First-principles data

* tetragonal Ca2SO (P4/mmm): PBE calculated band gap 2.27 eV
* monoclinic TaWSe4 (C2/m), 2D sheet, 2-layer: PBE+D3(BJ) cleaving energy 0.62 J/m^2
* La2BeP4 (I-42d): r2SCAN net spin moment 0.00 μB/atom
* tetragonal LaNi2Ge2 (I4/mmm): PBEsol volume 16.9 Å3/atom
* ε-InSe (P-6m2), -0.8% biaxial strain in the (0001) plane: PET-OMAD-S+D3(BJ) (machine-learned potential) (remark: without LO-TO splitting) highest-frequency Γ mode without LO–TO splitting 233 1/cm [measured: unstrained InSe (P-6m2): highest zone-centre phonon = 226 cm⁻¹ (Raman scattering)]
* galena (lead sulfide): B3LYP calculated direct band gap 1.133 eV [measured: smallest direct gap = 0.41 eV (rocksalt, 300 K)]
* tetragonal LaRuSi3 (I4mm): PBEsol (ρλ)_c 12.21 10⁻¹⁶ Ω m²
* rhombohedral GaBAs2 (R3m), (0001) biaxial strain, ε∥ = +2.4%, ε⊥ = 0: GLLB-SC calculated direct band gap 0.338 eV
* rhombohedral Rb4Th3O8 (R-3m): PBE volume 20.9 Å3/atom
* orthorhombic Mo3S4 (Amm2): r2SCAN net spin moment 0.00 μB/atom
* wurtzite gallium nitride (P63mc), biaxial ε∥ = -2.25%, (0001) plane: HSE06@PBE calculated direct band gap 3.325 eV [measured: unstrained GaN (P63mc): band gap = 3.4 eV (bulk)]
* LiNiCrF6 (P42nm): r2SCAN+U max. atomic moment 2.41 Bohr magnetons, magnetic polarization J 0.12 T, magnetic energy difference ΔE = E_other − EFM (lowest-energy other order) -6 meV per magnetic atom